Calculated properties

crystal & space group & functional & remark & calculated bandgap energy [eV] & expt. \\
\hline
SrNdCuS3 & Pnma & DD-r²SCANH & 4f levels left out & 2.1 & band gap = 1.94 eV (powder, diffuse reflectance) \\
C7H10NO5P & P-1 & HSE06 & - & 4.5 & - \\
chalcopyrite MgSiAs2 & I-42d & PBEsol & - & 1.1 & optical gap = 1.83 eV (at an unstated temperature) \\
BaCa$_2$(AsO$_4$)$_2$ & No. 148 & r2SCAN & - & 4.8 & - \\
AgAl$_{11}$O$_{17}$ & No. 40 & HSE06 & - & 4.9 & - \\
CeAm$_2$P$_3$ & No. 71 & HSE06 & - & 0.0 & - \\
Ni$_2$Zn & No. 71 & HSE06 & - & 0.0 & - \\
Tb$_2$RuOsP$_2$O$_2$ & No. 115 & HSE06 & 4f levels left out & 0.0 & - \\